Calculated properties

We ran r²SCAN+rVV10 on Li2AgBiSe3 (Cc) and found that its volume per atom is 23 Å³/atom.
We ran r2SCAN meta-GGA on rock salt titanium nitride (Fm-3m) (under 3 GPa) and found that its electrical resistivity at 300 K is 16 uOhm cm. Experiment gives TiN (Fm-3m) at ambient pressure a resistivity of 25 μΩ cm (bulk).
We ran r2SCAN meta-GGA on AgCdVO4 (Fdd2) and found that its volume per atom is 14 Å³/atom. As measured, AgCdVO4 (Pnma) has a volume of 13.29 Å³/atom (diffraction).
We ran DFT-LDA on sphalerite-type cadmium telluride and found that its me* is 0.05 m₀. Experiment gives it an electron mass of 0.096 m_e.
We ran PBEsol+D3 on Zn3STe2 (I-4m2) (remark: without LO-TO splitting) and found that its highest phonon wavenumber at q = 0 (without LO–TO splitting) is 296 cm-1.
When CdZnSe2 (P-4m2) is calculated with MS2, the computed minimum vertical band gap is 1.145 eV. Experiment gives CdZnSe2 (alloy, F-43m) a band gap of 2.1 eV (experimental value quoted from Adachi's 2009 compilation).
When Rb2LiNbS4 (Fddd) is calculated with HSE06 hybrid DFT, the computed minimum direct band gap is 3.28 eV.
When RbCoMn3O8 (R-3m) is calculated with r²SCAN+rVV10, the density is 3.89 g/cm3, the decomposition energy (negative if stable) is 4 meV per atom and the cohesive energy is 4.96 eV per atom.